composition	cell volume V (measured) [Å³]
C9H5N3S (P-1, Z = 2, 293 K, diffraction)	410.6
Bi2Pb3S6 (Cmcm, Z = 4, diffraction)	1139
CaF2 (Fm-3m, Z = 4, X-ray powder diffraction standard)	163
InI3O9 (R-3, hexagonal axes, Z = 6, 293 K, diffraction)	1172
LaMnO3 (orthorhombic perovskite, Pnma, Z = 4, powder, Pbnm setting, diffraction)	243
SrPt5 (alloy, P6/mmm, 6 atoms per cell)	110.1
LaNi2 (Fd-3m, Z = 8, diffraction)	403.1
Nb3Ge (β-W, Pm-3n, Z = 2, arc-melted, annealed)	138.5
H2C2O (P-1, 30 atoms per cell, 296 K, diffraction)	285.7
Co2H6C6N9Cl (Pnma, 96 atoms per cell, 90 K, diffraction)	1294
TiCo2 (TiCo2(c), cubic, Fd-3m, Z = 8)	302.9
NdTe (Fm-3m, Z = 4, diffraction)	244
HgS (zincblende, F-43m, 8 atoms per cell, 300 K)	200.2
LuInPd (P-62m, Z = 3, room-temperature powder XRD)	185.6
HfSiTe (P4/nmm, Z = 2)	131.1
KMnAg3C6N6 (P312, 17 atoms per cell, 293 K, diffraction)	338
EuCoGe3 (BaNiSn3 type, I4mm, 10 atoms per cell)	187.9
ZrH6NOF5 (P21/c, 56 atoms per cell, diffraction)	534.4
C7H6N2O8 (C2, 92 atoms per cell, 293 K, diffraction)	951.2
PbCO3 (aragonite type, Pnma, Z = 4, single crystal, 300 K, Pmcn setting, single-crystal XRD)	270.5
CaSe (rocksalt, Fm-3m, 8 atoms per cell)	206.4
Mn2As (C38, P4/nmm, 6 atoms per cell)	89.75
Sr2BN2F (Pnma, 24 atoms per cell, diffraction)	393.6
NdAlO3 (R-3c, hexagonal axes, 30 atoms per cell, diffraction)	320.8
YbB6 (cubic, Pm-3m, 7 atoms per cell)	71.99
K3Sb2N2O6F7 (C2/m, 40 atoms per cell, diffraction)	612.3
Sr (hcp, P63/mmc, 2 atoms per cell, higher-temperature allotrope)	114.1
Ba2ScReO6 (Fm-3m, 40 atoms per cell)	543.9
UN (rocksalt, Fm-3m, Z = 4, 300 K)	116.9
CuBr (sphalerite, F-43m, 8 atoms per cell, 298 K)	184.3
C4H3N3BrCl (P21/c, 48 atoms per cell, 293 K, diffraction)	659.6
FeBP2H5NO9 (P21/c, 76 atoms per cell, 293 K, diffraction)	737